DFT results

orthorhombic Ca(ClO2)2 (calcium chlorite) in Ccce by DFT (r2SCAN) => computed direct band gap 3.10 eV
orthorhombic K2V(CN2)2N in Cmm2 by hybrid DFT (HSE06) => computed direct band gap 2.38 eV
rhombohedral Cu3SiTe3 in R-3 by DFT (r2SCAN) => computed direct band gap 1.03 eV
NiSi5P4 in I-4 by hybrid DFT (HSE06) => computed direct band gap 1.37 eV
monoclinic Ba2LaTaO6 in P21 by hybrid DFT (HSE06) => computed direct band gap 5.65 eV, theoretical density 7.01 g/cm³, E_hull (compound itself excluded from the hull) 73 meV/atom
hexagonal sodium bismuthide in P63/mmc by DFT (r2SCAN) => computed direct band gap 0.28 eV; vs experiment: Na3Bi (P63/mmc): band gap = 0.36 eV (film, 1 layer, 5 K, scanning tunnelling spectroscopy)
LuAlF6 in Fm-3m by hybrid DFT (HSE06) => computed direct band gap 9.48 eV
monoclinic MgCd2TeO6 in P21/c by DFT (r2SCAN) => computed direct band gap 2.33 eV
rhombohedral Li4BaTe3 in R-3m by hybrid DFT (HSE06) => computed direct band gap 3.22 eV
hexagonal Mg3BN3 (magnesium boron nitride) in P-6m2 by r2SCANh => computed direct band gap 2.55 eV, theoretical density 2.42 g/cm³, E_hull (compound itself excluded from the hull) 22 meV/atom; vs experiment: Mg3BN3 (hexagonal, Mg3BN3(I), low-pressure phase, P63/mmc): density = 2.39 g/cm³
Na2ZnSiS4 in I-4 by DFT (r2SCAN) => computed direct band gap 3.91 eV
BaZrN2 in R-3m by hybrid DFT (HSE06) => computed direct band gap 0.81 eV; vs experiment: BaZrN2 (P4/nmm): smallest direct gap = 1.99 eV (298 K, diffuse reflectance)